DFT results

r²SCAN gives Cr₃SiTi₂ (P6₃/mmc) a nearest neighbours (Cr–Cr) of 2.30 Å, a nearest neighbours (Cr–Si) of 2.47 Å and a nearest neighbours (Ti–Si) of 2.80 Å.

HSE predicts that the O vacancy (VO) in B₄CaO₇ (Pmn2₁) (2a site at (0, 0.78, 0.6)) has a transition level above valence band (+2/0) of 4.01 eV, a transition level below conduction band (+2/0) of 4.58 eV, a transition level above valence band (0/-1) of 5.93 eV, a transition level below conduction band (0/-1) of 2.66 eV, a transition level above valence band (-1/-2) of 6.14 eV and a transition level below conduction band (-1/-2) of 2.45 eV.

r²SCAN gives InN₂Zr₃ (P6₃/mmc) a resistivity rise at 300 K of 0.41 % per K, a resistivity at 77 K of 10 μΩ cm, a resistivity of 8nm wire along best of three axes at 300 K of 110 μΩ cm, a current weighted mean free path at 300 K of 2.9 nm, a Drude lifetime at 300 K of 7.6 fs and an electronic thermal conductivity by Wiedemann Franz at 300 K of 8.2 W/(m K).

HSE predicts that Cu incorporated on the Ag sublattice (CuAg) in AgIn₂Nb (P4/mmm) (substitution level 1/8) has a density of states within about 0.4 eV of the Fermi level of 0.226 states/eV per atom.

r²SCAN predicts that a (100) slab of CLa₂Si₂W₂ (C2/m) (half a layer of C termination above La) has a tensile surface stress averaged over directions of 0.8 N/m.

r²SCAN predicts that AlCaGaIr (C2/m) has an interband ε2 (3 eV) of 9.1 and an interband ε2 (5 eV) of 4.8.

HSE06 with spin–orbit coupling gives electrons in Cs2PtC2 (P-3m1) a highest power factor over relaxation time (300 K) of 17 ×10¹⁰ W/(m K² s), a highest power factor over relaxation time (600 K) of 43 ×10¹⁰ W/(m K² s) and a highest power factor over relaxation time (900 K) of 67 ×10¹⁰ W/(m K² s).

r2SCAN+rVV10 gives the (51-2) surface of AgCdGaTe3 (Cm) a surface energy of 0.38 J/m2.

HSE06+BSE predicts that B₂BaBe₂CdF₂O₆ (P3̄) has a binding energy of the lowest direct exciton of 1.180 eV and a refractive index at 589 nm with excitons of 1.734.

r2SCAN+U and HSE06 gives O₆Ta₂V (C2/m) a static dielectric constant of 13.3.

r²SCAN gives Cu₃Y₂Zn (Fmmm) a states at the Fermi level per eV per atom of its element (Y 4d) of 1.08, a states at the Fermi level per eV per atom of its element (Cu 3d) of 0.087 and a states at the Fermi level per eV per atom of its element (Zn 3d) of 0.011.

r2SCAN+rVV10 gives amorphous Hf₀.₆₄La₀.₃₆OxNy (N/(N+O) = 0.28) (remark: a learned potential made the glass) a harmonic heat capacity (100 K) of 0.129 J/(g K), a harmonic heat capacity (150 K) of 0.182 J/(g K), a harmonic heat capacity (200 K) of 0.222 J/(g K), a harmonic heat capacity (250 K) of 0.251 J/(g K), a harmonic heat capacity (300 K) of 0.272 J/(g K) and a harmonic heat capacity (400 K) of 0.298 J/(g K).

r²SCAN gives a (110) slab of Cu3Au-type Pt₃Sc (half a layer of Pt termination above ScPt) a tensile surface stress averaged over directions of 1.5 N/m.

r²SCAN gives CdF₆Pt (R3̄) a volume of 13.8 Å³/atom. Experiment gives it a volume of 13.82 Å³/atom (diffraction).

r²SCAN gives P₃Pt₄Sr₂ (I4̄m2) (remark: metallic, and in good metals electrons carry most of the heat) a bulk over shear modulus of 3.55, a longitudinal sound speed of 4.13 km/s, a transverse sound speed of 1.87 km/s, a mean sound speed of 2.11 km/s, a Debye temperature of 236 K and a minimum lattice thermal conductivity of 0.62 W/(m K).

r²SCAN gives BPTa₄ (P4/mcc) a states at Fermi level with spin-orbit coupling of 0.30 per eV per atom and a cohesive energy with spin-orbit coupling of 7.30 eV/atom.

r²SCAN gives CuLa₃S₇Si (P6₃) an electron mass (in the ab plane) of 1.4 m_e and an electron mass (along c) of 0.71 m_e.

r²SCAN gives Ba6Au3In (P21/m) a states at Fermi level with spin-orbit coupling of 0.75 per eV per atom.

HSEsol gives DyAgTe2 (P-421m) a volume of 28.5 Å³/atom.

r²SCAN predicts that Y2ScPtGa3Ge2 (Amm2) has a bulk modulus of 93 GPa.

r2SCAN with spin–orbit coupling gives Nb₂S₄V (C2/m) a magnetic anisotropy constant of 0.064 MJ/m³ and a magnetic anisotropy energy of 0.049 meV per magnetic atom.

r2SCAN+rVV10 gives NiHfTe (Cmcm) a nearest neighbours (Ni–Ni) of 2.38 Å, a nearest neighbours (Ni–Te) of 2.51 Å and a nearest neighbours (Ni–Hf) of 2.65 Å.

r²SCAN gives wurtzite BeO a bulk modulus of 225 GPa. Experimentally, it has a bulk modulus of 220.1 GPa (adiabatic).

r²SCAN gives PdSSn (Pca2₁) a rms displacement along one axis at 298 K (Pd) of 0.071 Å, a rms displacement along one axis at 298 K (Sn) of 0.078 Å and a rms displacement along one axis at 298 K (S) of 0.078 Å.

r2SCAN with HSE06 band edges gives N incorporated on the O sublattice (NO) in sillimanite (Al₂O₅Si) (on the 8d position, fractional coordinates 0.22, 0.01, 0.87) (remark: further charges may be stable) an emission width at 300 K (electron capture at charge 0) of 0.85 eV.

r²SCAN predicts that a self-trapped hole (STH) in CaHNaO₄Si (P2₁) has a trapping energy of 1.17 eV, a level above valence band of 2.82 eV and a distortion energy of 1.65 eV.

r2SCAN+U+rVV10 gives ZnMn₃O₇·3H₂O (R3̄) a rms displacement along one axis at 0 K (Zn) of 0.044 Å, a rms displacement along one axis at 0 K (Mn) of 0.035 Å, a rms displacement along one axis at 0 K (O) of 0.057 Å and a rms displacement along one axis at 0 K (H) of 0.157 Å.

GGA-PBEsol predicts that a (010) slab of GeRb₂Zn (Cmcm) (7.8 Å slab) has a work function of 1.85 eV.

r2SCAN+U predicts that orthorhombic La2CoO4 (Cmce) has a density of 6.83 g/cm³ and an energy above competing phases of 13 meV/atom.

r²SCAN predicts that GaHfPd₄Zn₂ (P4/mmm) has a states at the Fermi level per eV per atom of its element (Hf 5d) of 1.03, a states at the Fermi level per eV per atom of its element (Pd 4d) of 0.22, a states at the Fermi level per eV per atom of its element (Zn 3d) of 0.010, a states at the Fermi level per eV per atom of its element (Ga 4s) of 0.097 and a states at the Fermi level per eV per atom of its element (Ga 4p) of 0.37.

r2SCAN with spin–orbit coupling gives Na3GaRh2O6 (C2/m) a r2SCAN gap with the coupling of 2.16 eV.

SevenNet-l3i5 (machine-learned potential) predicts that Cs₂O₄ScY (P3̄m1) has a bulk modulus of 84 GPa.